{"formula": "Sc5Si3 contact on SiGe(110)", "xc": "r2SCAN with HSE06 band edges", "electron barrier [eV]": 0.592, "hole barrier [eV]": 0.442}
{"formula": "Tl2CdBr2Cl2", "sg": "Ama2", "xc": "r2SCAN+rVV10", "volume [Å³ per atom]": 31}
{"formula": "Sr2Ni3", "sg": "Immm", "xc": "PBEsol+DMFT", "largest lasting moment of a d shell in the paramagnet [μB]": 0.129, "largest instantaneous moment of a d shell [μB]": 0.943, "mass enhancement of the quasiparticles": 1.521}
{"formula": "Na2Cu2ZrS4", "sg": "C2/m", "xc": "HSE", "calculated band gap [eV]": 0.7}
{"formula": "La2Cu2AsO2Te", "sg": "P4mm", "xc": "r²SCAN", "remark": "metallic, and in good metals electrons carry most of the heat", "bulk over shear modulus": 1.95, "longitudinal sound speed [km/s]": 4.31, "transverse sound speed [km/s]": 2.38, "mean sound speed [km/s]": 2.65, "Debye temperature [K]": 293, "minimum lattice thermal conductivity [W/(m K)]": 0.70}
{"formula": "ScMnSi", "case": "(100) slab, thickness t ≈ 8 Å (ordered-cell indices), Fe substitution at the outermost Mn sites", "xc": "HSE", "density of states within about 0.2 eV of the Fermi level [states/eV per atom]": 0.360, "spin polarisation near the Fermi level [%]": -39.15, "largest spin moment on one atom [μB]": 3.264}
{"formula": "beta-Ga2O3", "sg": "C2/m", "case": "N on O's site, site 4i at 0.5 0 0.76", "xc": "HSE", "transition level above valence band (+1/0) [eV]": 1.64, "transition level below conduction band (+1/0) [eV]": 2.57, "transition level above valence band (0/-1) [eV]": 2.97, "transition level below conduction band (0/-1) [eV]": 1.23, "experiment": "Ga2O3 (β, C2/m): defect level above the valence band = 0.165 eV (film, for N, acceptor)"}
{"formula": "amorphous P0.7Ti0.3O2.35 on 4H-SiC", "xc": "dielectric-dependent PBE0", "remark": "a learned potential made the glass", "calculated insulator gap [eV]": 6.187}
{"formula": "InHfNbO6", "sg": "P-31c", "xc": "r²SCAN", "distance to the next valence band [eV]": 0.00}
{"formula": "Sr2FeAuO6", "sg": "C2/m", "xc": "r2SCAN+U and HSE06", "strongest infrared line [cm-1]": 569, "strongest infrared line's intensity [km/mol]": 2190, "total infrared intensity [km/mol]": 11498, "highest polar longitudinal frequency [cm-1]": 694}
{"formula": "Pca21 CoAsS(010) on P-4m2 Ga2AsP(001) [zincblende (100)]", "xc": "r2SCAN+rVV10 with HSE06 band edges", "valence offset (film less substrate) [eV]": -0.50, "conduction offset (film less substrate) [eV]": -0.48}
{"formula": "BaTa2F11", "sg": "Ibam", "xc": "r²SCAN", "formation energy [eV per atom]": -3.6}
{"formula": "NiCuIn4", "sg": "P4/mmm", "xc": "r²SCAN", "remark": "metallic, and in good metals electrons carry most of the heat", "electronic thermal conductivity by Wiedemann Franz at 300 K [W/(m K)]": 140, "bulk over shear modulus": 2.13, "longitudinal sound speed [km/s]": 4.08, "transverse sound speed [km/s]": 2.19, "mean sound speed [km/s]": 2.45, "Debye temperature [K]": 268, "minimum lattice thermal conductivity [W/(m K)]": 0.64}
{"formula": "Co2Ni3Pt2", "sg": "C2/m", "xc": "r²SCAN", "plasma frequency [eV]": 5.19, "rms Fermi velocity [×10⁵ m/s]": 4.19, "resistivity times mean free path [×10⁻¹⁶ Ω m²]": 10.0, "lowest plasma frequency [eV]": 4.93, "highest plasma frequency [eV]": 5.53, "resistivity times mean free path along best axis [×10⁻¹⁶ Ω m²]": 8.82}
{"formula": "Lu11Y5O24", "sg": "P1", "xc": "r²SCAN", "energy above hull [meV/atom]": 3, "cohesive energy [eV/atom]": 7.27, "density [g/cm³]": 8.04}
{"formula": "Li2Mn(CO3)(SO4)", "sg": "P21/m", "xc": "r2SCAN+U", "nearest neighbours (C–O) [Å]": 1.27, "nearest neighbours (S–O) [Å]": 1.47, "nearest neighbours (Li–O) [Å]": 1.99, "nearest neighbours (Mn–O) [Å]": 2.13}
{"formula": "NaInSe2", "sg": "R-3m", "xc": "r²SCAN", "mean Bader basin volume (Na) [Å³]": 9.8, "mean Bader basin volume (In) [Å³]": 16.7, "mean Bader basin volume (Se) [Å³]": 34.9}
{"formula": "Ba3SnTe4", "sg": "P4/mmm", "case": "Sn-119 Mossbauer data", "xc": "r2SCAN+rVV10", "isomer shift against CaSnO3 or SnO2 (Sn) [mm/s]": 3.73, "quadrupole splitting (Sn) [mm/s]": 0.23, "field gradient Vzz (Sn) [×10²¹ V/m²]": -2.73, "field gradient's asymmetry (Sn)": 0.00}
{"formula": "Na2BrCl", "sg": "R-3m", "xc": "r2SCAN shifted to the HSE06 gap", "refractive index at long wavelengths": 1.64, "electronic permittivity": 2.68, "refractive index at 589 nm": 1.66, "birefringence at long wavelengths": 0.000, "birefringence at 589 nm": 0.000, "Abbe number": 41}
{"formula": "BaGa(BO3)F2", "sg": "P63/m", "case": "gallium vacancy (V_{Ga})", "xc": "r2SCAN with HSE06 band edges", "unpaired electrons (charge +3)": 0.00, "unpaired electrons (charge +2)": 1, "unpaired electrons (charge +1)": 2, "unpaired electrons (charge -1)": 2, "unpaired electrons (charge -2)": 1, "unpaired electrons (charge -3)": 0.00}
{"formula": "VTa", "sg": "P4/nmm", "xc": "GGA-PBEsol", "resistivity from phonons at 300 K (in the basal plane) [μΩ cm]": 26.74, "resistivity from phonons at 300 K (along c) [μΩ cm]": 29.85, "electron-phonon coupling constant λ": 1.272, "electrons' mean free path at 300 K [nm]": 1.826, "experiment": "Ta0.5V0.5 (alloy, Im-3m): electron–phonon coupling constant = 0.558 (by McMillan's formula, McMillan formula)"}
{"formula": "K3NbTe4", "sg": "I-43m", "xc": "r2SCAN+rVV10", "electrons per atom (filled shells, K 3p)": 6.0, "band centre from the valence band top (filled shells, K 3p) [eV]": -13.81, "electrons per atom (filled shells, Nb 4d)": 4.0, "band centre from the valence band top (filled shells, Nb 4d) [eV]": -1.96, "electrons per atom (filled shells, Te 5s)": 1.8, "band centre from the valence band top (filled shells, Te 5s) [eV]": -9.97}
{"formula": "Ti2Ga0.75Sn0.25C", "sg": "P63/mmc", "case": "disordered solid solution", "xc": "r²SCAN", "mixing energy [meV/atom]": -16.3, "interaction parameter [eV per shared site]": -0.347, "density [g/cm³]": 5.66, "volume above Vegard's law [%]": 0.0}
{"formula": "Fr2CuBr5", "sg": "P4/mmm", "xc": "HSE", "remark": "doubtful: it relaxed to a cell whose proportions differ from the given one's by over 8%", "calculated smallest direct gap [eV]": 0.507, "shear modulus (Hill average) [GPa]": 4.00, "Young's modulus (Hill average) [GPa]": 10.39, "elastic constant C11 [GPa]": 19.73, "elastic constant C12 [GPa]": 1.95, "elastic constant C13 [GPa]": 3.95}